Compound & Symmetry & Case & Functional & Calculated band gap [eV] & measured \\
\hline
rhombohedral AgLa$_{2}$C & R-3m & keeping the Y$_{2}$AgC lattice & DFT-HSE06 & 0.00 & - \\
trigonal Ga$_{2}$Cu$_{2}$HfMg & P-3m1 & - & DFT-r2SCAN & 0.00 & - \\
tetragonal TaTl$_{2}$KSe$_{4}$ & I-42m & keeping the RbTl$_{2}$TaSe$_{4}$ lattice & DFT-HSE06 & 2.84 & - \\
orthorhombic SnZn$_{2}$Mg$_{6}$ & Immm & - & DFT-r2SCAN & 0.00 & - \\
orthorhombic InScO$_{3}$ & Pmn2$_{1}$ & - & evGW@r²SCAN & 4.10 & - \\
In2PaBr6 & P21/c & - & DFT-HSE06 & 3.18 & - \\
triclinic WS$_{8}$Cl$_{6}$ & P-1 & - & r²SCAN+rVV10 & 0.66 & - \\
tetragonal CdFe$_{6}$Ta & P4/mmm & keeping the TaFe$_{6}$Ga lattice & WC & 0.00 & - \\
hexagonal gallium monosulfide & - & - & HSE06+D3(BJ) & 2.22 & band gap = 2.55 eV (derivative of transmittance and reflectance spectra) \\
monoclinic KRbO$_{2}$ & C2/c & - & B1WC & 3.64 & - \\
CsGdCu2P2 & P-3m1 & - & DFT-HSE06 & 0.00 & - \\
monoclinic Pt$_{7}$Ni$_{5}$ & C2 & - & DFT-HSE06 & 0.00 & - \\
tetragonal NpCs$_{4}$S$_{4}$ & I-42m & - & r²SCAN+rVV10 & 1.48 & - \\
Mg2Ge5ZnO8 & P4mm & - & DFT-HSE06 & 1.30 & - \\
monoclinic PbTl$_{2}$HgBr$_{4}$ & C2/m & -1.5% biaxial strain parallel to (010) & DFT-r2SCAN & 2.23 & - \\
hexagonal tungsten(IV) selenide & P6$_{3}$mc & - & an optimally tuned hybrid with spin-orbit coupling & 1.33 & WSe2 (layer-type, P63/mmc): band gap = 1.2 eV \\
tetragonal Y$_{4}$Se$_{3}$OF$_{4}$ & I4mm & - & CAM-B3LYP & 5.59 & - \\
tetragonal Sn$_{4}$S$_{3}$Se & P4/mmm & keeping the Pb$_{4}$S$_{3}$Se lattice & DFT-HSE06 & 0.00 & SnS0.75Se0.25 (alloy, orthorhombic, Pnma): smallest direct gap = 1.2 eV (film, UV-Vis transmission) \\
tetragonal AuBaGe$_{3}$ & I4mm & keeping the BaIrGe$_{3}$ lattice & DFT-PBEsol & 0.00 & - \\
rhombohedral MgAg$_{3}$K$_{3}$Br$_{8}$ & R-3m & - & DFT-HSE06 & 3.86 & - \\
orthorhombic SnNi$_{8}$Y$_{2}$Ge & Immm & - & HSEsol & 0.00 & - \\
orthorhombic In$_{2}$Mg$_{5}$Sc & Amm2 & - & DFT-r2SCAN & 0.00 & - \\
RbLiPuBr5 & C2/c & - & DFT-HSE06 & 3.33 & - \\
Hg3SnTe2Cl6 & C2/m & - & DFT-HSE06 & 2.66 & - \\